Calculations on MoCoPt2 (Cmcm) with DFT-r2SCAN yield a near-Fermi-level density of states (DOS, window half-width ≈ 0.4 eV) of 0.868 states/eV per atom, a spin polarization P close to the Fermi level of 1.82 %, a highest Γ-point phonon frequency of the simulation cell of 228.8 cm-1, a maximum spin magnetic moment on a single atom of 1.937 μ_B and a MoCo3–MoPt3 mixing energy (P63/mmc endmembers as reference) of -52.85 meV atom⁻¹.
Calculations on Cu2MgSnTe4 (I-4) (at T = 300 K) with r2SCAN+rVV10 yield an a-axis lattice thermal conductivity of 6.4 W/(m·K), a κ_lat (b axis) of 6.4 W/(m·K) and a lattice thermal conductivity κl in the c direction of 6.4 W/(m·K).
With DFT-r2SCAN, we obtain for Rh2GaB2 (I4/mmm) a near-Fermi-level density of states (DOS, window half-width ≈ 0.2 eV) of 0.306 states/eV per atom, an unscreened plasma energy averaged over polarisation directions of 4.334 eV, an intraband plasma energy for polarisation parallel to the basal plane of 4.959 eV, a bare c-axis plasma frequency ωp,c of 2.677 eV, a (ρλ)_avg over directions of 13.36 10⁻¹⁶ Ω m² and an in-plane ρ0 × λ (⊥ c) of 10.08 10⁻¹⁶ Ω m².
With r2SCAN with HSE06 band edges, we obtain for Al incorporated on the Si sublattice in silver metasilicate (P212121) (in equilibrium with the host's decomposition products) (remark: further charges may be stable) a defect formation energy ΔHD,q (q = -1, EF = EV) of 1.71 eV.
With DFT-HSE06, we obtain for BaCu2Al (R-3m) (remark: without LO-TO splitting) a top zone-centre optical mode of 291 cm-1.
With DFT-r2SCAN, we obtain for CoPd6Cu (P4/mmm) a real part of the dielectric constant at a wavelength of 633 nm of -15 and an imaginary part of the dielectric function at 633 nm of 21.
Calculations on tetragonal Ba2CoSi2O7 with r2SCAN+U yield an rms vibrational amplitude of barium along a single axis at T = 298 K of 0.087 Å, an rms vibrational amplitude of cobalt along a single axis at T = 298 K of 0.082 Å, an rms vibrational amplitude of silicon along a single axis at T = 298 K of 0.073 Å and an rms vibrational amplitude of oxygen along a single axis at T = 298 K of 0.097 Å.
Calculations on the (001) surface of Ca5FeSi6O18 (P-1) (ending in Si over 2 O, from the bulk band edges) with r2SCAN+U yield a surface electron affinity χ of 2.1 eV.
With DFT-r2SCAN, we obtain for Li3ScNp2Se6 (C2/m) an electron mass parallel to the b-axis of 0.25 mₑ, an effective electron mass at 17° to the a* axis of 0.52 mₑ and an effective mass of electrons at an angle of 17° to the crystallographic c axis of 0.83 mₑ.
With DFT-r2SCAN, we obtain for Ba2SnSbO6 (Fm-3m) a compression modulus of 147 GPa.
Calculations on TlCePdSe3 (P21/m) with r2SCAN+rVV10 yield an average net Bader charge per Tl atom of 0.59 e, an average net Bader charge per Ce atom of 1.80 e, an average net Bader charge per Pd atom of 0.03 e and an average net Bader charge per Se atom of -0.81 e.
Calculations on AcSc(PO4)2 (P-3m1) with DFT-r2SCAN yield a density-of-states mass of conduction electrons of 1.2 mₑ, a conduction-band effective DOS at 300 K of 3.3e+19 per cm³, an energy of the next conduction band above the lowest one of 0.50 eV, an effective hole mass of 2.1 mₑ, a valence band DOS mass of 3.5 mₑ and an effective density of states for holes at T = 300 K of 1.6e+20 per cm³.
With r2SCAN with HSE06 band edges, we obtain for an Al self-interstitial in rhombohedral aluminum carbide (R-3m) (remark: further charges may be stable) a (3+/2+) charge transition level above the VBM of 1.01 eV, a (3+/2+) charge transition level below the CBM of 1.15 eV, a (2+/1+) charge transition level above the VBM of 1.57 eV, a (2+/1+) charge transition level below the CBM of 0.59 eV, a (1+/0) charge transition level above the VBM of 2.14 eV and a donor ionization energy (1+/0) of 0.02 eV.
With DFT-r2SCAN, we obtain for La2Ni4GaSn3 (P-4m2) an intraband plasma frequency of 3.99 eV, a root-mean-square Fermi velocity of 4.11 ×10⁵ m/s, a bulk resistivity × electron mean free path of 13.7 ×10⁻¹⁶ Ω m², an ωp,min of 3.07 eV, a largest intraband plasma frequency of 4.38 eV and a ρλ product along the best axis of 11.1 ×10⁻¹⁶ Ω m².
With HSE06 with spin–orbit coupling, we obtain for the Mg0.9375Hg0.0625Se/Zn0.625Mg0.375S0.25Te0.75 heterojunction (substrate: ZnTe(001)) a conduction band step from Mg0.9375Hg0.0625Se to Zn0.625Mg0.375S0.25Te0.75 of 0.332 eV, a valence band step from Zn0.625Mg0.375S0.25Te0.75 to Mg0.9375Hg0.0625Se of -1.122 eV, a theoretical band gap of Mg0.9375Hg0.0625Se of 2.847 eV and a theoretical band gap of Zn0.625Mg0.375S0.25Te0.75 of 2.057 eV.
With DFT-r2SCAN, we obtain for Nb3Bi (Pm-3n) an elastic stiffness constant C11 of 304 GPa, an elastic stiffness constant C12 of 100 GPa and an elastic stiffness constant C44 of 54.1 GPa.
Calculations on Ni2PdAgIn2 (Amm2) with RPA@r2SCAN yield a heat of formation of 0.0 eV per atom.
Calculations on CeFe4Al8 (I4/mmm) with DFT-r2SCAN yield an electronic density of states at the Fermi level N(EF) of 0.53 per eV per atom.
Calculations on the In0.5Al0.5As0.4375Sb0.5625/InSb0.25P0.75 heterojunction (substrate: GaSb(001)) with HSE06 with spin–orbit coupling yield a conduction band step from In0.5Al0.5As0.4375Sb0.5625 to InSb0.25P0.75 of -0.517 eV, a valence band step from InSb0.25P0.75 to In0.5Al0.5As0.4375Sb0.5625 of 0.135 eV, a theoretical band gap of In0.5Al0.5As0.4375Sb0.5625 of 1.003 eV and a theoretical band gap of InSb0.25P0.75 of 0.622 eV.
Calculations on SrCu2SiS4 (I222) with DFT-r2SCAN yield an average net Bader charge per Sr atom of 1.58 e, an average net Bader charge per Cu atom of 0.46 e, an average net Bader charge per Si atom of 2.68 e and an average net Bader charge per S atom of -1.29 e.
Calculations on Zr4Au (I4/mmm) with DFT-PBEsol yield a lowest optical phonon frequency at Γ (imaginary shown as negative) of 68.36 cm-1, a ρab (phonon-limited, 300 K) of 53.78 μΩ cm, a c-axis resistivity due to electron-phonon scattering at 300 K of 69.96 μΩ cm, an electron-phonon coupling strength λ of 0.649 and an average distance an electron travels between collisions at 300 K of 3.379 nm.
Calculations on Sc2RuSn2 (C2/m) with DFT-r2SCAN yield an electronic density of states at the Fermi level N(EF) of 0.45 per eV per atom.
With r2SCAN with HSE06 band edges, we obtain for Li incorporated on the Ca sublattice in CaAu2O4 (I41/a) (in equilibrium with the host's decomposition products) (remark: further charges may be stable) a defect formation energy ΔHD,q (q = 0, EF = EV) of 3.01 eV and a defect formation energy ΔHD,q (q = -1, EF = EV) of 3.67 eV.
Calculations on praseodymium aluminate (R-3c) (at T = 300 K) with DFT-r2SCAN yield a frequency below which phonons contribute 50% of κL in 100 nm grains of 233 cm-1 and a frequency below which phonons contribute 90% of κL in 100 nm grains of 498 cm-1.
Calculations on Fe2Co3Ga (P-3m1) with DFT-r2SCAN yield a heat of formation of -0.2 eV per atom.
Calculations on FeV3O8 (Cm) with r2SCAN+U and HSE06 yield a maximum longitudinal piezoelectric stress coefficient of 1.39 C/m², a maximum d33 over all directions of 5.1 pC/N, a maximum shear piezoelectric coefficient d of 5.6 pC/N, an abs(dh) of 6.5 pC/N, a largest longitudinal piezoelectric voltage constant of 36.7 mV m/N and a largest squared electromechanical coupling coefficient for thickness vibration of 4.6 %.
With DFT-r2SCAN, we obtain for AgHg2BS4 (Pmn21) (remark: without LO-TO splitting) a top zone-centre optical mode of 623 cm-1.
Calculations on Sc2Hf3NbN6 (C2/m) with DFT-r2SCAN yield an average volume of scandium atoms by Bader partitioning of 8.7 Å³, an average volume of hafnium atoms by Bader partitioning of 10.6 Å³, an average volume of niobium atoms by Bader partitioning of 12.8 Å³ and an average volume of nitrogen atoms by Bader partitioning of 12.3 Å³.
With r2SCAN+rVV10, we obtain for C6H2NF5 (Cc) a Vzz at the N nucleus of -9.23 ×10²¹ V/m², a (Vxx − Vyy)/Vzz at the N site of 0.31, a magnitude of CQ(N) of 4.56 MHz and a highest nuclear quadrupole resonance frequency of nitrogen of 3.77 MHz.
With r2SCAN shifted to the HSE06 gap, we obtain for NaBa4Bi3O12 (Im-3m) a direct absorption coefficient at 589 nm of 0.00 per μm and an ideal solar conversion efficiency of a 0.5 micron thick PV cell without phonon-assisted absorption of 8.9 %.
With DFT-r2SCAN, we obtain for ZnS (P3m1) (at 300 K) a cubic anharmonic force as a percentage of the harmonic force at classical thermal displacements of 21, a percentage contribution of four-phonon processes to the scattering of heat-carrying phonons of 17 and a tunnelling contribution as a percentage of thermal conductivity of 1.
With PET-MAD-S 1.6 (machine-learned potential), we obtain for FeB-type hafnium monosilicide a volume per atom of 17 A^3/atom. Experimentally, it has a volume of 16.97 Å³/atom (diffraction).